Computed values

r2SCAN run on lanthanum boride LaB₆ (space group Pm-3m) finished: cell volume per atom = 10.2 Å³ per atom; vs observed: volume = 10.26 Å³/atom (diffraction)
HSE06 run on YIn(AsO₄)₂ (space group I-4m2) finished: cell volume per atom = 12.6 Å³ per atom
HSE06+D3 run on MoTeBr (space group P-1) finished: cell volume per atom = 23.1 Å³ per atom
PET-MAD-S 1.6 (machine-learned potential) run on PbSn intermetallic (space group F222), under biaxial strain of +0.5% in the (100) plane finished: cell volume per atom = 30.4 Å³ per atom
r2SCAN run on Hf6Be22B (space group Fm-3m) finished: cell volume per atom = 10.7 Å³ per atom
r2SCAN run on Ba2Ca7B18S36 (space group P-3) finished: cell volume per atom = 21.5 Å³ per atom
r2SCAN run on chromium zinc silicide Cr₆ZnSi (space group Pm-3) finished: cell volume per atom = 12.9 Å³ per atom
r2SCAN+rVV10 run on lithium magnesium antimonide LiMgSb (space group P6₃mc) finished: cell volume per atom = 24.0 Å³ per atom